Calculations on rock salt sodium bromide (4 GPa) with DFT (PBEsol) (remark: without LO-TO splitting) yield a top zone-centre optical mode of 189 cm-1. As measured, NaBr (Fm-3m) has a highest zone-centre phonon of 135 cm⁻¹ (film, far-infrared transmission).
Calculations on the (110) surface of magnesium monoxide (11.9 Å slab) with DFT (r2SCAN) yield a surface IP of 4.83 eV. In the lab, MgO (Fm-3m) shows a surface ionisation energy of 6.7 eV (MIES).
With PET-OMat, on slabs that it relaxed and DFT didn't, we obtain for Al1 F5 Zn1 [C2/c, #15] a weighted surface energy of the Wulff shape (slabs relaxed by MLIP only) of 0.53 J/m^2, an area fraction of the dominant facet family in the Wulff shape (slabs relaxed by MLIP only) of 23 %, a Wulff shape flatness (slabs relaxed with an MLIP only) of 1.22, an equilibrium crystal shape (ECS) elongation from MLIP-only slab relaxations of 1.53 and an equilibrium morphology sphericity from slabs optimized solely with a machine learning force field of 0.91.
Calculations on Bi1 Cs1 O2 [C2/c, #15] with G0W0 from r2SCAN (with r2SCAN's spin-orbit coupling added) yield a computed min. direct gap (G0W0, incl. SOC) of 3.90 eV and a computed E$_{g}$,dir − E$_{g}$ (G0W0+SOC) of 0.00 eV.
With DFT (r2SCAN), we obtain for B1 Ba2 O5 Sc1 [Pnma, #62] a crystallographic density D$_{x}$ of 5.41 g/cm^3, an energy above the lowest-energy combination of other phases of 40 meV/atom and an E$_{coh}$ per atom of 6.38 eV/atom.
Calculations on Fe1 I1 Ni1 Th2 [P$\bar{6}$m2, #187] with DFT (r2SCAN) (remark: the magnetic order is undecided) yield a magnetic moment per atom of 0.34 Bohr magnetons per atom.
Calculations on CaSbS2I [C2/m] with hybrid DFT (HSE06) yield a computed VBM–CBM gap of 1.96 eV.
With DFT (PBE), we obtain for antifluorite sodium monoxide (-2.4% strain applied along the [111] axis) a computed VBM–CBM gap of 1.88 eV.
Calculations on TlSe-type thallium indium telluride with PET-OMAD-S (machine-learned potential) (remark: without LO-TO splitting) yield a top zone-centre optical mode of 182 cm-1.
Calculations on Bi2 Ca1 Mg2 [P$\bar{3}$m1, #164] (4 GPa) with PET-OMAD-S (machine-learned potential) yield a c$_{44}$ of 32.23 GPa, an isotropic Poisson ratio (VRH) of 0.278, a v$_{L}$ (polycrystal) of 3.750 km/s, an isotropic aggregate V$_{S}$ of 2.079 km/s and a θ$_{D}$ from elastic constants of 230.2 K.
With DFT (r2SCAN), we obtain for Au5Sn [P-62m] a formation energy from the elements of 0.00 eV/atom. Experiment gives Au5Sn (ζ′, hcp, R32) a formation enthalpy of -0.0601 eV/atom.
Calculations on Ac1 Se1 Te1 [P4/nmm, #129] with DFT (r2SCAN) yield a crystallographic density D$_{x}$ of 7.65 g/cm^3, an energy above the lowest-energy combination of other phases of 14 meV/atom, an E$_{coh}$ per atom of 4.65 eV/atom and a total DOS at the Fermi energy of 0.20 per eV per atom.
With DFT (r2SCAN), we obtain for AlHfF7 [P21] a magnetic moment per atom of 0.00 Bohr magnetons per atom.
Calculations on F20 K5 V3 [P2$_{1}$/c, #14] with r2SCAN+rVV10 yield a computed VBM–CBM gap of 2.00 eV.
With DFT-LDA, we obtain for a sheet of Pt1 S1 Se1 (two monolayers in the same orientation, selenium above platinum) a computed VBM–CBM gap of 0.75 eV.
Calculations on N3 Nb1 Ta2 [R32, #155] with MACE-MPA-0 (machine-learned potential) yield a VRH shear modulus G of 172.1 GPa, a Hill Young's modulus E$_{H}$ of 452.6 GPa, a c$_{11}$ of 675.6 GPa, a c$_{12}$ of 285.6 GPa, a c$_{13}$ of 243.5 GPa and a c$_{33}$ of 770.4 GPa.